Calculated properties

Task: estimate the HSE06 result for Mn₂Ba₂S₅ (C2/m).
Answer: calculated smallest valence-to-conduction band separation at the same k-point 0.82 eV

Task: estimate the HSE06 result for LuN (Fm3̄m).
Answer: calculated smallest valence-to-conduction band separation at the same k-point 1.58 eV and calculated E_g (with SOC) 0.79 eV
As measured, it has a smallest direct gap of 1.6 eV (optical interband edge) and a band gap of 1.6 eV (rock-salt).

Q: What does HSE06 give for SrK₂CsCl₅ (Immm)?
A: The calculated smallest valence-to-conduction band separation at the same k-point is 5.94 eV and the calculated E_g (with SOC) is 5.90 eV.

Q: What does HSE06 give for α-Cu₂As₂O₇?
A: The calculated smallest valence-to-conduction band separation at the same k-point is 4.24 eV.

Task: estimate the HSE06 result for Bi2ZnB2O7 (Pba2).
Answer: calculated smallest valence-to-conduction band separation at the same k-point 3.96 eV, calculated E_g (with SOC) 3.43 eV and calculated lowest direct bandgap including spin-orbit interaction 3.67 eV
When Bi2ZnB2O7 (phase not stated) is measured, the band gap is 3.03 eV.

Q: What does HSE06 give for VSr₃O₆ (Cmc2₁)?
A: The calculated smallest valence-to-conduction band separation at the same k-point is 2.32 eV and the calculated E_g (with SOC) is 2.32 eV.

Q: What does r²SCAN give for RhO₂H (Pmn2₁)?
A: The calculated smallest valence-to-conduction band separation at the same k-point is 1.66 eV.

Q: What does HSE06 give for RuSrO₃ (Cm)?
A: The calculated smallest valence-to-conduction band separation at the same k-point is 1.28 eV.

Q: What does HSE06 give for InBiBa₂Se₅ (Cmc2₁)?
A: The calculated smallest valence-to-conduction band separation at the same k-point is 2.15 eV.

Q: What does r2SCAN+rVV10 give for InSe (I4/mcm)?
A: The calculated smallest valence-to-conduction band separation at the same k-point is 0.07 eV.
In the lab, InSe (rhombohedral, R3m) shows a smallest direct gap of 1.35 eV.

Q: What does HSE06 give for Bi₅O₇F (C2/m)?
A: The calculated smallest valence-to-conduction band separation at the same k-point is 3.51 eV, the calculated E_g (with SOC) is 3.12 eV and the calculated lowest direct bandgap including spin-orbit interaction is 3.35 eV.

Q: What does HSE06 give for MoLiCsF₆ (C2)?
A: The calculated smallest valence-to-conduction band separation at the same k-point is 2.47 eV.

Q: What does r²SCAN give for Ba2CuMoO6 (C2/m)?
A: The calculated smallest valence-to-conduction band separation at the same k-point is 1.14 eV.

Task: estimate the HSE06 result for ScFeAg₂O₄ (P3̄m1).
Answer: calculated smallest valence-to-conduction band separation at the same k-point 2.78 eV

Task: estimate the HSE06 result for CsI₄ (P2₁/c).
Answer: calculated smallest valence-to-conduction band separation at the same k-point 2.51 eV, calculated E_g (with SOC) 2.29 eV and calculated lowest direct bandgap including spin-orbit interaction 2.32 eV

Q: What does HSE06 give for CdLiSb (F4̄3m)?
A: The calculated smallest valence-to-conduction band separation at the same k-point is 1.05 eV.

Q: What does HSE06 give for Zr₃As₄O₂₀ (P1̄)?
A: The calculated smallest valence-to-conduction band separation at the same k-point is 3.15 eV.

Task: estimate the HSE06 result for AgSbTe (Pnma).
Answer: calculated smallest valence-to-conduction band separation at the same k-point 0.15 eV and calculated E_g (with SOC) 0.00 eV

Q: What does HSE06 with spin-orbit coupling give for zinc-blende GaSb (F4̄3m) (lattice parameters and atomic positions from r2SCAN+rVV10)?
A: The calculated smallest valence-to-conduction band separation at the same k-point is 0.63 eV.
Experimentally, it has a band gap of 0.68 eV (zinc-blende, direct).

Task: estimate the r2SCAN0 result for Sm2Mn3Sb4S12 (C2/m) (on the r2SCAN structure) (remark: 4f levels left out).
Answer: calculated smallest valence-to-conduction band separation at the same k-point 2.83 eV
In the lab, Sm2Mn3Sb4S12 (C2/m) shows an optical gap of 1.5 eV.

Task: estimate the HSE06 result for C₁₀H₁₂F₈ (P2₁/c).
Answer: calculated smallest valence-to-conduction band separation at the same k-point 8.81 eV and calculated E_g (with SOC) 8.81 eV

Task: estimate the HSE06 result for InY₂CsSe₄ (P6̄m2).
Answer: calculated smallest valence-to-conduction band separation at the same k-point 2.63 eV and calculated E_g (with SOC) 1.80 eV

Task: estimate the HSE06 result for C₁₈H₁₂N₂O₂ (P1̄).
Answer: calculated smallest valence-to-conduction band separation at the same k-point 1.81 eV and calculated E_g (with SOC) 1.81 eV
As measured, C18H12N2O2 (P-1) has an optical gap of 2.1 eV (film, UV-Vis absorption onset).

Q: What does HSE06 give for PuCdMg₂O₆ (R3)?
A: The calculated smallest valence-to-conduction band separation at the same k-point is 2.58 eV.

Task: estimate the HSE06 result for Ba₂(O₂)₂·H₂O (Fmm2).
Answer: calculated smallest valence-to-conduction band separation at the same k-point 4.34 eV and calculated E_g (with SOC) 4.29 eV

Q: What does HSE06 give for KRbH₂Cl₄ (I422)?
A: The calculated smallest valence-to-conduction band separation at the same k-point is 6.77 eV and the calculated E_g (with SOC) is 6.74 eV.

Q: What does HSE06 give for BiBO₃ (Pna2₁)?
A: The calculated smallest valence-to-conduction band separation at the same k-point is 4.88 eV, the calculated E_g (with SOC) is 3.81 eV and the calculated lowest direct bandgap including spin-orbit interaction is 3.85 eV.

Q: What does r2SCAN+U give for FeCs₃I₃Br₂F (Pc)?
A: The calculated smallest valence-to-conduction band separation at the same k-point is 1.46 eV.

Task: estimate the HSE06 result for MnScO3 (P63cm).
Answer: calculated smallest valence-to-conduction band separation at the same k-point 2.72 eV

Task: estimate the GW (G0W0 from r2SCAN) result for perovskite InBiO₃ (Pna2₁).
Answer: calculated smallest valence-to-conduction band separation at the same k-point 4.53 eV, Z(VBM) 0.76, Z factor at the conduction band edge 0.81, calculated E_g (with SOC) 4.01 eV and calculated lowest direct bandgap including spin-orbit interaction 4.09 eV

Task: estimate the r²SCAN result for AlBiO₄ (Cmmm).
Answer: calculated smallest valence-to-conduction band separation at the same k-point 0.44 eV and calculated E_g (with SOC) 0.49 eV

Q: What does HSE06 give for AuK₂Br₂Cl₂ (Fmmm)?
A: The calculated smallest valence-to-conduction band separation at the same k-point is 1.57 eV and the calculated E_g (with SOC) is 1.31 eV.